Computed values

orthorhombic NaLi2Cl3 (space group Cmc2_1, #36); DFT (r2SCAN); mean atomic volume 22.8 Å³/atom
Fe3CoB4 (space group Pm), -2.4% uniaxial strain along [010]; DFT (PBEsol); mean atomic volume 7.6 Å³/atom
Li2AuSn (space group F-43m), at 8 GPa; TPSS; mean atomic volume 15.5 Å³/atom; vs lab value: Li2AuSn (F-43m) at ambient pressure: volume = 16.68 Å³/atom (diffraction)
antifluorite Rb2Te (space group Fm-3m); DFT (PBE); mean atomic volume 53.0 Å³/atom
trigonal TlSrBiCl6 (space group P3, #143); r²SCAN+rVV10; mean atomic volume 26.1 Å³/atom
alpha-germanium(II) telluride (space group R3m, #160); rev-vdW-DF2; mean atomic volume 27.6 Å³/atom; vs lab value: GeTe (Fm-3m): volume = 27.16 Å³/atom (diffraction)
cubic In2Sn (space group Fm-3m, #225); DFT (r2SCAN); mean atomic volume 30.8 Å³/atom
trigonal LuZn3AuSe5 (space group P3m1, #156); r²SCAN+rVV10; mean atomic volume 23.4 Å³/atom
Cs2CaSnO4 (space group P2/c); DFT (r2SCAN); mean atomic volume 17.5 Å³/atom
fluorite cadmium difluoride, at 12 GPa; WC; mean atomic volume 12.0 Å³/atom; vs lab value: CdF2 (Fm-3m) at ambient pressure: volume = 13.03 Å³/atom (diffraction)
rhombohedral KVS2 (space group R-3m, #166); DFT (r2SCAN); mean atomic volume 20.8 Å³/atom
tetragonal ScCoAl4Si (space group P4/mmm, #123); DFT (r2SCAN); mean atomic volume 15.4 Å³/atom
tetragonal ordered Cs0.5Li1.5HgS2 (space group I-4m2, #119); r²SCAN+rVV10; mean atomic volume 22.5 Å³/atom
rhombohedral K5Nd2Te3 (space group R-3m, #166); DFT (r2SCAN); mean atomic volume 50.9 Å³/atom
orthorhombic Sr2Ir5B4 (space group Fmmm, #69); DFT (r2SCAN); mean atomic volume 14.4 Å³/atom
PH3S (space group P21/c); r²SCAN+D4; mean atomic volume 14.6 Å³/atom